Formula, Space group, Theory, Result, lab value
ScTeSe, #63, r2SCAN+rVV10, energy above the ground-state hull 68 meV per atom; crystal binding energy relative to isolated atoms 4.57 eV per atom; density of states at the Fermi level 0.20 per eV per atom; γ_bare 1.41 mJ/(mol K²); calculated density 5.26 g/cm3; DFT+SOC formation energy -1.428 eV per atom, -
PdSn3 with 10/24 of the Sn sublattice occupied by Ga, -, r2SCAN, volume change on formation from the elements -4.85 %; formation enthalpy -0.292 eV/atom; energy with respect to the most stable combination of other phases 0.044 eV/atom, -
Nb4RhC2, #63, r2SCAN, energy above the ground-state hull 43 meV per atom; crystal binding energy relative to isolated atoms 7.19 eV per atom; density of states at the Fermi level 0.50 per eV per atom; γ_bare 8.19 mJ/(mol K²); calculated density 8.47 g/cm3, -
Mo2C (dimolybdenum carbide), #58, r2SCAN, energy above the ground-state hull 0.0 meV per atom; crystal binding energy relative to isolated atoms 6.42 eV per atom; density of states at the Fermi level 0.56 per eV per atom; γ_bare 3.96 mJ/(mol K²); calculated density 9.11 g/cm3, "Mo2C (Pbcn): Sommerfeld coefficient 5.61 mJ/(mol K²) (at a low temperature, from the heat capacity, on a polycrystal); Mo2C (hexagonal close-packed L'3, P63/mmc): density 9.18 g/cm³ (293 K, experimental); Mo2C (β, hexagonal, P63/mmc): cohesive energy 7.18 eV per atom (atomization energy from thermochemical data at 298 K)"
TaNb2W, #10, r2SCAN, energy above the ground-state hull 31 meV per atom; crystal binding energy relative to isolated atoms 7.22 eV per atom; density of states at the Fermi level 1.02 per eV per atom; γ_bare 9.64 mJ/(mol K²); calculated density 13.16 g/cm3; DFT+SOC formation energy -0.019 eV per atom, -
NbCoSn, #216, PBEsol, lowest zone-center optical phonon frequency (negative if imaginary) 212.8 1/cm; mean linear expansion coefficient α at 300 K 6.925 ppm/K; mean Gruneisen parameter ⟨γ⟩ (300 K) 1.605; constant-pressure heat capacity at 300 K 69.75 J/(mol K); S(298.15 K) 86.70 J/(mol K), -
Ti5Sn3, #193, "a learned potential, harmonic, at constant volume, without any electrons' part, on a structure that the potential relaxed and DFT didn't", harmonic heat capacity at 298 K by a learned potential 185.6 J/(mol K), -
Li5TcO6, #12, r2SCAN, molar heat capacity at constant volume at 50 K 13 J/(mol K); molar heat capacity at constant volume at 100 K 62 J/(mol K); molar heat capacity at constant volume at 200 K 166 J/(mol K); molar heat capacity at constant volume at 298 K 221 J/(mol K); molar heat capacity at constant volume at 600 K 276 J/(mol K); molar heat capacity at constant volume at 1000 K 290 J/(mol K), -
ZrCu2As2, P-3m1, r2SCAN, energy above the ground-state hull 0.0 meV per atom; crystal binding energy relative to isolated atoms 4.42 eV per atom; density of states at the Fermi level 0.12 per eV per atom; γ_bare 1.45 mJ/(mol K²); calculated density 7.14 g/cm3, -
NiIr2, P-3m1, r2SCAN, lowest zone-center optical phonon frequency (negative if imaginary) 94.20 1/cm; mean linear expansion coefficient α at 300 K 7.337 ppm/K; linear thermal expansivity normal to the c-axis at 300 K 7.053 ppm/K; c-axis coefficient of thermal expansion (CTE) at 300 K 7.906 ppm/K; mean Gruneisen parameter ⟨γ⟩ (300 K) 2.316; constant-pressure heat capacity at 300 K 74.64 J/(mol K), -
RhV3S6, #2, r2SCAN, energy above the ground-state hull 40 meV per atom; crystal binding energy relative to isolated atoms 4.76 eV per atom; density of states at the Fermi level 0.06 per eV per atom; γ_bare 1.4 mJ/(mol K²); calculated density 4.45 g/cm3, -
Y3Mg3Ag2, #189, r2SCAN, energy above the ground-state hull 64 meV per atom; crystal binding energy relative to isolated atoms 3.08 eV per atom; density of states at the Fermi level 0.91 per eV per atom; γ_bare 17.28 mJ/(mol K²); calculated density 4.52 g/cm3, -
Fe2Co5, #71, PBEsol+DMFT, γ 80.15 mJ/(mol K²), -
Cu3Ir4O12, #204, r2SCAN+U, energy above the ground-state hull 62 meV per atom; density of states at the Fermi level 0.42 per eV per atom; γ_bare 18.8 mJ/(mol K²); calculated density 9.41 g/cm3; DFT+SOC formation energy -0.896 eV per atom, -
Co2Ni, Cmcm, r2SCAN, energy above the ground-state hull 15 meV per atom; crystal binding energy relative to isolated atoms 4.71 eV per atom; density of states at the Fermi level 0.67 per eV per atom; γ_bare 4.77 mJ/(mol K²); calculated density 9.23 g/cm3, -
TaWNb2Si4As4, I4mm, PBEsol+DMFT, γ 8.58 mJ/(mol K²), -